Compound  Space group  System  Functional  Remark  Result  experiment
trigonal YAlTe  No. 164  -  r²SCAN  -  computed band gap 0.00 eV  -
trigonal MgPtTeO6  No. 163  -  r²SCAN  -  mean on site force constant (Mg) 103 N/m; mean on site force constant (Pt) 766 N/m; mean on site force constant (Te) 704 N/m; mean on site force constant (O) 259 N/m  -
rhombohedral InAl4N2As3  No. 160  -  r²SCAN  doubtful  lattice constant c 46.84 Å  -
tetragonal Zn3P2S8  No. 118  Zn_S defect, site 8i at 0.02 0.75 0.86, in the growth that favours it most  r2SCAN with HSE06 band edges  -  formation energy with Fermi level in mid gap 3.46 eV  -
trigonal Bi4In2S9  No. 165  S_Bi defect, site 4d at 1/3 2/3 0.31, in the growth that favours it most  r2SCAN+rVV10 with HSE06 band edges  further charges may be stable  formation energy with Fermi level in mid gap 1.07 eV  -
orthorhombic silicon diselenide  -  -3% biaxial strain in the (001) plane  rev-vdW-DF2  -  volume 26.1 Å³/atom  unstrained SiSe2 (Ibam): volume 28.25 Å³/atom (diffraction)
tetragonal La3AuIn2  No. 123  -  r²SCAN  -  reflectance (450 nm) 56 %; reflectance (550 nm) 61 %; reflectance (633 nm) 62 %; reflectance (650 nm) 61 %  -
tetragonal La2NiPt4Sn3  No. 115  -  r²SCAN  -  sizes of spin moments (with spin-orbit coupling, Ni) 0.40 μB; net spin moment (with spin-orbit coupling) 0.47 μB per formula unit  -
stannite CCoTS  -  at 600 K  r²SCAN  -  cubic forces at classical thermal displacements percent of harmonic 30; four phonon percent of heat carrying phonons scattering 26; tunnelling percent of conductivity 4  -
hexagonal PbCd2Ni6Te3O18  No. 176  -  r2SCAN+U  -  electrons per atom (filled shells, O 2p) 5.1; band centre from the valence band top (filled shells, O 2p) -2.96 eV  -
tetragonal Pr5Pd2Bi  No. 140  -  r2SCAN+rVV10  -  width of the hyperbolic range of photon energy 0.00 eV; chroma C* 6; lightness L* 71; redness a* 5; yellowness b* 3; least plasma energy over polarisations 1.81 eV  -
rhombohedral Ti3Cu3Sb4  No. 166  -  r2SCAN+rVV10  -  volume 19.4 Å³/atom  -